DFT results

ThSbSe (P4/nmm) | anisotropic Eliashberg theory in PBEsol | anisotropic Eliashberg Tc 0.0 K
ThSi2-type YSi2 (I4_1/amd) | anisotropic Eliashberg theory in PBEsol | anisotropic Eliashberg Tc 4.6 K
Pd2SbI2 (R3m) | anisotropic Eliashberg theory in PBEsol | anisotropic Eliashberg Tc 0.2 K
Sr2Ba (Immm) | anisotropic Eliashberg theory in PBEsol | anisotropic Eliashberg Tc 0.0 K
Ti2SiC MAX phase | anisotropic Eliashberg theory in PBEsol | anisotropic Eliashberg Tc 0.1 K
Nb2B2C (R-3m) | anisotropic Eliashberg theory in PBEsol | anisotropic Eliashberg Tc 10.9 K
orthorhombic OsB2 | anisotropic Eliashberg theory in PBEsol | anisotropic Eliashberg Tc 1.1 K [lab value: superconducting temperature = 2.1 K (by heat capacity, on a single crystal)]
SrYPt2As2 (P63/mmc) | anisotropic Eliashberg theory in PBEsol | anisotropic Eliashberg Tc 0.7 K